Calculations on CaTe (P63/mmc) with PET-OMat-S+D3(BJ) (machine-learned potential) yield a directionally averaged lattice thermal conductivity κL at 300 K of 5.996 W/(m·K), a phonon thermal conductivity perpendicular to the c-axis at 300 K of 5.518 W/(m·K), a lattice contribution to the c-axis thermal conductivity at 300 K of 6.952 W/(m·K) and an orientation-averaged phonon thermal conductivity at 300 K for isotopically pure material of 6.202 W/(m·K).
With PET-OMat-S (machine-learned potential), we obtain for CaSO4 (#141) a directionally averaged lattice thermal conductivity κL at 300 K of 4.915 W/(m·K), a phonon thermal conductivity perpendicular to the c-axis at 300 K of 3.563 W/(m·K), a lattice contribution to the c-axis thermal conductivity at 300 K of 7.620 W/(m·K) and an orientation-averaged phonon thermal conductivity at 300 K for isotopically pure material of 4.996 W/(m·K). Measurements on CaSO4 (Cmcm) find a thermal conductivity of 5.23 W/(m K) (polycrystal, 98.9% dense, 302 K, steady-state measurement on a machined disk) and a thermal conductivity of 5.2 W/(m K) (273 K). Measurements on CaSO4 (anhydrite, Cmcm) find a thermal conductivity of 4.76 W/(m K) (polycrystal, 298 K).